compound & symmetry & system & method & calculated band gap E$_g$ [eV] & measured \\
\hline
Li$_5$Cu$_3$S$_4$ (lithium copper sulfide) & P3m1 & - & r²SCANh & 2.42 & - \\
zinc-blende cadmium telluride & F$\bar{4}$3m & +2.25% biaxial strain in the (111) plane, other dimensions held & DFT-PBEsol & 0.49 & unstrained CdTe (F-43m): band gap = 1.49 eV (300 K) \\
NaSnN (sodium tin nitride) & P6$_3$mc & - & DFT-HSE06 & 1.79 & - \\
AlGeS$_3$ & R$\bar{3}$ & - & r²SCAN+D4 & 2.26 & - \\
EuAu2Si2 & I4/mmm & - & DFT-PBE & 0.00 & - \\
rock-salt scandium antimonide & - & - & LAK & 0.00 & - \\
wurtzite aluminum nitride & P6$_3$mc & +2% biaxial strain in the (0001) plane, other dimensions held & RPBE+D3(BJ) & 4.03 & unstrained AlN (2H, P63mc): band gap = 6.2 eV (direct) \\
CaB$_6$ (calcium hexaboride) & Pm$\bar{3}$m & on the lattice of YB6 & r²SCAN+rVV10 & 0.00 & unstrained CaB6 (Pm-3m): band gap = 1.0 eV (at X point, approximate, ARPES) \\
KLiNiO$_2$ (potassium lithium nickel oxide) & P4/nmm & - & DFT-r2SCAN & 1.71 & - \\
SrUO4 & R-3m & - & DFT-HSE06 & 3.55 & - \\
perovskite BiRhO$_3$ & - & - & G0W0 with spin-orbit coupling & 1.19 & band gap = 1.3 eV (powder, diffuse reflectance) \\
BeSiO$_3$ & Pbcm & - & DFT-HSE06 & 7.58 & - \\
NbZrN2 & P-6m2 & - & DFT-r2SCAN & 0.00 & - \\
HfSiO4 & R-3m & +0.75% biaxial strain in the (0001) plane & HSE06@PBE & 6.34 & unstrained HfSiO4 (amorphous): band gap = 6.0 eV \\
B$_3$As$_2$N & P3m1 & - & DFT-HSE06 & 0.38 & - \\
Ce2MgGe2 & P4/mbm & - & DFT-r2SCAN & 0.00 & - \\
rock-salt SrO & Fm-3m & +1.5% biaxial strain in the (001) plane & DFT-PBEsol & 3.11 & unstrained SrO (rocksalt, Fm-3m): band gap = 6.1 eV (powder, O K-edge XES and XAS) \\
K$_2$CaPdF$_6$ (potassium calcium palladium fluoride) & R$\bar{3}$ & - & DFT-HSE06 & 4.39 & - \\
hexagonal lithium peroxide & P6$_3$/mmc & at 1.5 GPa & GW (G0W0 from PBE) & 5.35 & LiO (P63/mmc) at ambient pressure: optical gap = 3.0 eV (powder, 295 K, UV/Vis diffuse reflectance) \\
In$_2$AlP$_2$As & I$\bar{4}$m2 & - & HSE06@PBE & 1.63 & - \\
Mn$_3$Cr$_2$N$_5$ (manganese chromium nitride) & Cmc2$_1$ & - & r²SCAN+rVV10 & 0.00 & - \\
Cs2SiTe4 & C2/m & - & G0W0 with spin-orbit coupling & 2.55 & - \\
BaNiP$_2$ (barium nickel phosphide) & Pmma & - & DFT-HSE06 & 0.97 & - \\
intermetallic LaPtIn$_4$ & Pmma & - & DFT-r2SCAN & 0.00 & - \\
MgZnNBr & I212121 & - & DFT-r2SCAN & 2.80 & - \\
w-boron nitride & P6$_3$mc & -1.2% biaxial strain in the (10-10) plane & DFT-PBEsol & 4.95 & unstrained BN (hexagonal, P63/mmc): band gap = 5.95 eV (single crystal, direct, estimated from experiment) \\
cubic zinc sulfide & - & +2.4% biaxial strain in the (001) plane & DFT-r2SCAN & 2.51 & unstrained ZnS (β, F-43m): band gap = 3.6 eV (0 K) \\
tetragonal yttrium oxychloride & - & - & DFT-HSE06 & 6.49 & - \\
CaPb$_2$Cl$_6$ (calcium lead chloride) & Immm & - & DD-RSH-CAM with spin-orbit coupling & 5.09 & - \\
InSn$_2$I$_4$Cl & Fmm2 & - & DFT-HSE06 & 1.91 & - \\
Tl$_2$Cu$_2$HfSe$_4$ (thallium copper hafnium selenide) & P4$_2$/mcm & - & r²SCAN+rVV10 & 1.06 & - \\
CaNS$_3$ & R$\bar{3}$ & on the lattice of CaNSe3 & HSE06+D3(BJ)-ATM & 0.33 & - \\